Simulation summary

Formula & Symmetry & System & experiment & Functional & Remark & Result \\
\hline
Rh2In3Sn & Fmm2, #42 & - & - & MACE-MPA-0 (machine-learned potential) & - & transverse speed of sound in a polycrystal 2.093 km/s; elastic Debye temperature 254.9 K \\
Y2Cu & C2/m, #12 & - & - & r2SCAN & - & electrons per atom (filled shells, Y 4d) 2.1; band centre from the Fermi level (filled shells, Y 4d) -1.39 eV; electrons per atom (filled shells, Cu 3d) 9.7; band centre from the Fermi level (filled shells, Cu 3d) -3.39 eV \\
tetragonal CsAuI3 perovskite & I4/mmm & - & - & r2SCAN+rVV10 & - & rms displacement along one axis at 298 K (Cs) 0.213 Å; rms displacement along one axis at 298 K (Au) 0.138 Å; rms displacement along one axis at 298 K (I) 0.181 Å \\
Ti3W & Immm, #71 & - & - & r2SCAN & - & electron-phonon coupling constant λ 1.052; electrons' mean free path at 300 K 1.660 nm \\
Ir3Si4 (100)/AlInAs2 (001) [zincblende (100)] stack & - & - & - & r2SCAN+rVV10 & - & shortest distance across 2.40 Å; interface dipole 0.51 eV \\
GeAsTe2 & Pmmm & - & - & r2SCAN+rVV10 & - & nearest neighbours (As–Te) 2.94 Å; nearest neighbours (Ge–Te) 2.94 Å \\
CsK2MnCl5 & I4/mcm & - & - & HSE06 & - & computed least direct gap 5.68 eV \\
anti-Ruddlesden–Popper Ca4Bi2O & - & conduction electrons & - & HSE06+SOC & - & Seebeck coefficient at 300 K (doping 1e+18 per cm³) -338 μV/K; Seebeck coefficient at 300 K (doping 1e+19 per cm³) -157 μV/K; Seebeck coefficient at 300 K (doping 1e+20 per cm³) -46 μV/K \\
Cs3Y2PaS6 & C2/m, #12 & - & - & HSE06 & - & computed band gap 0.0 eV \\
BiSbSe2Te & R-3m, #166 & - & BiSbSe2Te (tetradymite solid solution, R-3m): band gap 0.3 eV (77 K, scanning tunneling spectroscopy) & optB86b-vdW & - & computed band gap 0.6 eV \\
Pnma SrH2(011) on I-42d CuInS2(101) & - & - & - & r2SCAN+rVV10 & - & work of separation 1.16 J/m²; shortest distance across 1.63 Å; interface dipole -1.39 eV \\
Cs3Pb2MgBr9 & P-3m1 & - & - & r2SCAN shifted to the HSE06 gap+SOC & - & refractive index at long wavelengths 2.00; electronic permittivity 3.99; refractive index at 589 nm 2.13; birefringence at long wavelengths 0.001; birefringence at 589 nm 0.002; Abbe number 7.9 \\
SmLuSi & I4/mmm, #139 & - & - & SevenNet-l3i5 (machine-learned potential) & - & bulk modulus 70 GPa \\
Hf3Mn2Fe & P4/mmm, #123 & - & - & r2SCAN & - & sizes of spin moments (with spin-orbit coupling, Mn) 2.96 μB; sizes of spin moments (with spin-orbit coupling, Fe) 1.28 μB \\
HgZn2Se3 & Cc & - & - & r2SCAN+rVV10 and r2SCAN & - & elastic constant (C11) 100 GPa; elastic constant (C12) 48.5 GPa; elastic constant (C13) 40.6 GPa; elastic constant (C22) 101 GPa; elastic constant (C23) 40.5 GPa; elastic constant (C33) 105 GPa \\
CsB3O5 & P212121 & - & volume 13.49 Å³/atom (diffraction) & LAK & - & volume 14 Å³ per atom \\
Ti3Ir2CuGa2Al & Amm2 & - & - & r2SCAN & metallic, and in good metals electrons carry most of the heat & bulk over shear modulus 1.91; longitudinal sound speed 5.65 km/s; transverse sound speed 3.14 km/s; mean sound speed 3.50 km/s; Debye temperature 425 K; minimum lattice thermal conductivity 1.1 W/(m K) \\
Ta2NbW5 & Amm2, #38 & - & - & PET-OMAD-S (machine-learned potential) & - & shear modulus (Hill average) 82.13 GPa; Young's modulus (Hill average) 221.6 GPa; highest zone-centre vibration of the computed cell 236.8 cm⁻¹; energy relative to the I4/mmm order 1.282 meV/atom; Poisson's ratio (Hill average) 0.349; longitudinal speed of sound in a polycrystal 4.502 km/s \\
Mg2RhAl6 & P-3m1, #164 & - & - & r2SCAN & - & mean Bader basin volume (Mg) 6.7 Å³; mean Bader basin volume (Rh) 39.2 Å³; mean Bader basin volume (Al) 17.4 Å³ \\
TaNbSi4 & C2/m, #12 & - & - & r2SCAN & - & volume 15 Å³ per atom \\
Zn3InAlO6 & R3m, #160 & - & - & r2SCAN & - & lowest frequency by r2SCAN among the optical phonons at the zone's centre and the waves that double the cell 32 cm⁻¹ \\
YIn2Ga & P4/mmm, #123 & - & - & r2SCAN & - & absorption of a small sphere in water (400 to 700 nm) 12 μm²/μm³; absorption of a small sphere in water (700 to 1350 nm) 3.6 μm²/μm³ \\
Fe9Rh3B4 & Pm & - & - & r2SCAN & - & states at the Fermi level per eV per atom of its element (Fe 3d) 0.56; states at the Fermi level per eV per atom of its element (Rh 4d) 0.54; states at the Fermi level per eV per atom of its element (B 2p) 0.14 \\
Hf6Rh5Pd & Immm, #71 & - & - & r2SCAN & - & nearest neighbours (Hf–Rh) 2.71 Å; nearest neighbours (Hf–Pd) 2.82 Å \\
TlBiTe2 (thallium bismuth ditelluride) & R-3m, #166 & - & - & r2SCAN+SOC & The undoped crystal's own electrons and holes change the coefficient by 10 μV/K or more up to 10¹⁹ per cm³ at 300 K, up to 10¹⁹ at 600 K and up to 10²⁰ at 900 K, and the second set's often at heavier doping and lower temperature too. Those values, of which some even have their sign reversed, hang on the gap, and on giving electrons and holes the same relaxation time. r2SCAN usually makes a gap too narrow. HSE06 gives these bands a gap of 0.05 eV & undoped carriers of each sign (300 K) 1.5e+18 per cm³; undoped carriers of each sign (600 K) 1e+19 per cm³; undoped carriers of each sign (900 K) 3.2e+19 per cm³ \\
LaPt2CuAl & I-4m2, #119 & - & - & r2SCAN & - & mean Bader charge (La) 1.67 e; mean Bader charge (Pt) -1.81 e; mean Bader charge (Cu) 0.07 e; mean Bader charge (Al) 1.87 e \\
V2Fe3Zn & P4/mmm, #123 & - & - & r2SCAN & - & mean Bader charge (V) 0.86 e; mean Bader charge (Fe) -0.52 e; mean Bader charge (Zn) -0.18 e \\
Pt9Ag3B5 & P-62m & - & - & r2SCAN & - & resistivity times mean free path along worst axis 52.1 ×10⁻¹⁶ Ω m² \\
MgNb2O6 (magnesium metaniobate) & P4_2/mnm, #136 & - & MgNb2O6 (Pbcn): optical gap 4.2 eV (single crystal, 15 K, optical absorption edge) & r2SCAN & - & r2SCAN gap without the coupling 2.62 eV \\
copper monotelluride (001)/lithium hydride (100) stack & - & - & - & r2SCAN+rVV10 & this method failed a lab check: work of separation & work of separation 0.24 J/m² \\
Sr6Ge2NS & P2_1/c, #14 & - & - & r2SCAN+rVV10 & - & mean Bader basin volume (Sr) 22.0 Å³; mean Bader basin volume (Ge) 56.0 Å³; mean Bader basin volume (N) 22.0 Å³; mean Bader basin volume (S) 33.9 Å³ \\
Mg4S2I3Br & Cm & - & - & r2SCAN+D3(BJ)-ATM & - & computed band gap 3.1 eV \\